Calculated properties

We ran r2SCAN on Pb9Cs4 (P21/c, monoclinic) and found that its calculated minimum direct band gap with spin-orbit coupling is 1.03 eV.
We ran HSE06 on Ga4N3As (P3m1, trigonal) (+3% (10-10) biaxial strain) and found that its D(E) averaged from about 0.2 eV below to about 0.2 eV above EF is 0.087 states/eV per atom.
We ran r2SCAN on TiB (Cmcm) and found that its average volume per atom is 11 Å3/atom. Measurements on TiB (Pnma) find a volume of 10.67 Å³/atom (diffraction).
When VScY2O6 (R3, rhombohedral) is calculated with r2SCAN+U, the Y 4d PDOS per atom integrated over occupied states is 1.2, the normalized first moment of the occupied Y 4d projected density of states about the VBM is -4.35 eV, the Sc 3d PDOS per atom integrated over occupied states is 1.2, the normalized first moment of the occupied Sc 3d projected density of states about the VBM is -4.31 eV, the V 3d PDOS per atom integrated over occupied states is 3.1 and the normalized first moment of the occupied V 3d projected density of states about the VBM is -2.22 eV.
We ran r2SCAN on Zr5Hf4 (I4/mmm, tetragonal) and found that its R(450 nm) is 48 %, its R(550 nm) is 52 %, its R(633 nm) is 57 % and its R(650 nm) is 59 %.
When the (11-20) surface of Mg4Ag3Ge (R-3m) (11.6 Å film) is calculated with LDA, the D(E) averaged from about 0.2 eV below to about 0.2 eV above EF is 0.355 states/eV per atom.
When RhRuZrHf (F-43m, cubic) is calculated with PBEsol (remark: doubtful), the average band velocity magnitude at EF is 4.008 10⁵ m/s.
When HgCl2 (Pnma, orthorhombic) (geometry optimized at the r²SCAN+rVV10 level) is calculated with DD-RSH-CAM with spin-orbit coupling, the calculated band gap is 5.5 eV. In the lab, it shows a band gap of 4.4 eV.
We ran r2SCAN on AlCuNi6 (P4/mmm, tetragonal) and found that its Im ε_inter at ħω = 3 eV is 9.6 and its Im ε_inter at ħω = 5 eV is 6.9.
When Zn4VTi5 (P4/mmm, tetragonal) is calculated with r2SCAN, the Vzz(V) is 3.25 ×10²¹ V/m², the V quadrupolar asymmetry parameter ηQ is 0.00, the V quadrupolar coupling magnitude is 4.09 MHz and the highest V NQR frequency is 0.875 MHz.
When NaScW2O8 (P-3m1) is calculated with r2SCAN, the calculated minimum direct energy gap is 4.580 eV.
We ran HSE06 on Mo12Zn11Na2O48 (P1, triclinic) and found that its theoretical density is 4.15 g/cm³ and its energy relative to the most stable decomposition products is 5 meV per atom.
When GaTi4N3 (P63/mmc) is calculated with r2SCAN, the average atomic basin volume of gallium from Bader analysis is 20.6 Å3, the average atomic basin volume of titanium from Bader analysis is 8.7 Å3 and the average atomic basin volume of nitrogen from Bader analysis is 11.2 Å3.
When Ga2AlCu3O6 (C2/m, monoclinic) is calculated with PBEsol, the lowest Γ-point phonon frequency excluding acoustic modes (imaginary reported as negative) is 87.76 1/cm, the one-third of the trace of the high-frequency dielectric tensor is 5.931 and the orientationally averaged refractive index in the long-wavelength limit is 2.436.
We ran r2SCAN with HSE06 band edges on Y on the Ba site (Y_Ba) in 2H-NiBaO3 (P63/mmc, hexagonal) and found that its number of unpaired electrons (q = +1) is 0.00 and its number of unpaired electrons (q = 0) is 1.
We ran r2SCAN with HSE06 band edges on the a-ZrO2–Pt3Zr interface (remark: a learned potential made the glass; doubtful) and found that its barrier height ΦBp is 3.358 eV.